{"formula": "CaSiO2", "sg": "P21/m", "xc": "r2SCAN", "atomic volume [Å³/atom]": 15.0}
{"formula": "Mo3NbTa2", "sg": "No. 12", "xc": "PBEsol", "atomic volume [Å³/atom]": 16.4}
{"formula": "LaP3O9", "sg": "No. 20", "xc": "r2SCAN", "atomic volume [Å³/atom]": 14.0, "experiment": "volume 13.90 Å³/atom (diffraction)"}
{"formula": "olivine-type GaYCaO4", "xc": "r2SCAN", "atomic volume [Å³/atom]": 14.1}
{"formula": "CaMg2Cu2Sn2", "sg": "R-3m", "xc": "r2SCAN", "atomic volume [Å³/atom]": 21.3}
{"formula": "Pd2PtHf", "sg": "No. 123", "xc": "vdW-DF2", "atomic volume [Å³/atom]": 17.5}
{"formula": "RhAl2Cu2", "sg": "P4/m", "xc": "PBEsol", "atomic volume [Å³/atom]": 12.9}
{"formula": "Zn2AuMg3", "sg": "No. 123", "xc": "r2SCAN", "atomic volume [Å³/atom]": 17.4}
{"formula": "NbS2Cl2", "sg": "No. 12", "xc": "PBEsol", "atomic volume [Å³/atom]": 22.9, "experiment": "volume 21.90 Å³/atom (diffraction)"}
{"formula": "PuKCsF6", "sg": "No. 163", "xc": "r2SCAN+U", "atomic volume [Å³/atom]": 24.5}
{"formula": "YSO5H", "sg": "No. 14", "xc": "r2SCAN", "atomic volume [Å³/atom]": 11.1, "experiment": "volume 11.06 Å³/atom (293 K, diffraction)"}
{"formula": "ordered Sr2Ta0.5Nb0.5NO3", "sg": "No. 38", "xc": "SevenNet-0+D3(BJ) (machine-learned potential)", "atomic volume [Å³/atom]": 14.9}
{"formula": "TaW", "sg": "Cmmm", "xc": "LDA", "atomic volume [Å³/atom]": 16.2}
{"formula": "SnGa2CdAs4", "sg": "No. 121", "xc": "PBEsol", "atomic volume [Å³/atom]": 25.4}
{"formula": "AlIn6As6Sb", "sg": "No. 160", "xc": "HISS+SOC", "atomic volume [Å³/atom]": 27.9}
{"formula": "Cu4Ni", "sg": "No. 166", "xc": "r2SCAN", "atomic volume [Å³/atom]": 11.2}